Computed values

We ran HSE06 on a thin (001)-oriented layer of Ca-Ni-In compound CaNiIn2 (thickness ~8 Å, Sn replacing the outermost In atoms) and found that its calculated band gap is 0.00 eV.

We ran r²SCAN+rVV10 on C4H14N12O2 in P21/c, monoclinic and found that its calculated band gap is 2.95 eV.

When AgC2N3 (silver dicyanamide) in P3121, trigonal is calculated with HSE06, the calculated band gap is 4.37 eV.

When the sodium tungsten fluoride Na3WF8 in C2/c, monoclinic is calculated with HSE06, the calculated band gap is 3.40 eV.

When NaNdTiO4 in P4/nmm is calculated with HSE06 (remark: 4f levels left out), the calculated band gap is 4.28 eV.

We ran HSE06 on the rubidium lead plutonium selenide Rb2PbPuSe4 in P2/m, monoclinic and found that its calculated band gap is 0.75 eV.

When GaAsO4 (gallium arsenate) in P21/c, monoclinic is calculated with HSE06, the calculated band gap is 3.14 eV.

Measurements on unstrained MoP (P-6m2) find a band gap of 0 eV (a metal, no gap). We ran r2SCAN on WC-type molybdenum phosphide (biaxial ε_∥ = +0.5%, (0001) plane) and found that its calculated band gap is 0.00 eV.